Formula  Space group  Case  Functional  Remark  Calculated bandgap [eV]  expt.
AlAg  R-3m  -  PBEsol  -  0.0  -
lithium calcium phosphide (LiCaP)  P4/nmm, no. 129  -  an optimally tuned hybrid  -  2.1  -
hurlbutite (CaBe2P2O8)  -  -  r²SCAN  -  6.7  -
thorium iridium selenide (ThIrSe)  P4/nmm, no. 129  -  r²SCAN  -  0.0  -
PuBr3-type dysprosium chloride  -  -  HSE06  4f levels left out  4.8  -
Ag3F2  C2/m  -  HSE06  -  2.9  -
KSiBO4  P63, no. 173  -  r²SCAN  -  6.1  -
zinc-blende InP  F-43m  at 6 GPa  r2SCANh  -  2.1  InP (F-43m) at ambient pressure: band gap 1.35 eV (300 K)
silica  Cc, no. 9  -  r²SCAN  -  6.3  SiO2 (quartz, P3121): band gap 9.0 eV (approximate)
potassium sodium palladium telluride (KNaPdTe2)  Cmc21, no. 36  NSP calculation  r²SCAN  -  0.7  -
BaP2O3N2  Pmn21, no. 31  -  HSE06  -  6.2  -
iron vanadium oxide (FeVO3)  R-3, no. 148  -  r²SCAN  -  0.0  -
ZnCS3  R-3c, no. 167  -  mBJ  -  1.4  -
intermetallic Ti8Mn4BeOs3  Pm-3m, no. 221  -  PBEsol  -  0.0  -
K2Mg(CO3)2  R-3m  -  HSE06  -  6.2  -
Rb3(CN)2Br  P-3m1  -  r²SCAN  -  5.7  -
pyrite iron disulfide  Pa-3, no. 205  at 10 GPa  GLLB-SC  -  1.4  -
intermetallic KMgBi  P4/nmm, no. 129  -  HSE06  -  1.0  band gap 0.02 eV (single crystal, 5.2 K, scanning tunnelling spectroscopy)
cesium lithium molybdate  R3, no. 146  -  DD-r2SCANH with spin-orbit coupling  -  8.4  CsLiMoO4 (F-43m): optical gap 4.2 eV (single crystal, optical absorption edge)
triniobium octachloride  P3m1, no. 156  -  HSE06  -  1.1  Nb3Cl8 (P-3m1): optical gap 1.12 eV (100 nm, optical absorption peak)
BC2N  Pm  -  DD-r2SCANH  -  1.4  BC2N (phase not stated): band gap 2.0 eV
Bi2TeS2  R3m, no. 160  -  HSE06+D3  -  1.1  -
BiLu4O4I  Cmmm, no. 65  -  HSE06  -  1.0  -
ZnHgGeS4  P-42c, no. 112  -  HSE06  -  2.5  -